[r2SCAN] CuAg8 (Immm): reflectance (450 nm) = 76 %, reflectance (550 nm) = 92 %, reflectance (633 nm) = 96 %, reflectance (650 nm) = 96 %
[r2SCAN] PbGd2F8 (C2/m): energy above hull = 27 meV/atom, cohesive energy = 5.51 eV/atom, density = 7.30 g/cm³, formation energy with spin-orbit coupling = -3.841 eV/atom
[r2SCAN] MgAg4Sb (C2/m): field gradient Vzz (Mg) = 0.63 ×10²¹ V/m², field gradient's asymmetry (Mg) = 0.93, quadrupole coupling size (Mg) = 3.05 MHz, highest NQR line (Mg) = 0.817 MHz, field gradient Vzz (Sb) = -12.8 ×10²¹ V/m², field gradient's asymmetry (Sb) = 0.32
[r2SCAN] Sc2NbWC3H (R-3m): net moment = 0.00 μB/atom
[vdW-DF3-opt2] ZnTe (F-43m) (remark: without LO-TO splitting): top optical phonon = 175 cm-1; vs experiment: highest zone-centre phonon = 177 cm⁻¹ (zinc blende, single crystal, 300 K, off-resonance Raman)
[r2SCAN+rVV10 shifted to the HSE06 gap] CdAsSe2Cl (C2/m): refractive index at 589 nm (at 34° from c) = 2.77, refractive index at 589 nm (at 31° from a) = 3.89, refractive index at 589 nm (along b) = 4.24
[r2SCAN] K4Np3MoO12 (Im-3m): volume = 15.0 Å³/atom
[r2SCAN] cubic perovskite BaRuO3 (Pm-3m): energy of formation = -2.01 eV/atom
[r2SCAN] Tl2Cd2(SO4)3 (P2_12_12_1): theoretical least direct gap with spin-orbit coupling = 4.96 eV
[r2SCAN+rVV10] C13H9ClO2 (P-1): nearest neighbours (C–H) = 1.08 Å, nearest neighbours (C–O) = 1.21 Å, nearest neighbours (C–C) = 1.38 Å, nearest neighbours (C–Cl) = 1.74 Å
[r2SCAN+rVV10] K2ZnTe2 (Ibam), 300 K: frequency below which heat is carried (50%) = 26 cm-1, frequency below which heat is carried (90%) = 74 cm-1
[HSE06 with spin–orbit coupling] Ca2Ga2SiO6(OH)2 (I-42m), n-type carriers: highest power factor over relaxation time (300 K) = 2.8 ×10¹⁰ W/(m K² s), highest power factor over relaxation time (600 K) = 7.7 ×10¹⁰ W/(m K² s), highest power factor over relaxation time (900 K) = 14 ×10¹⁰ W/(m K² s)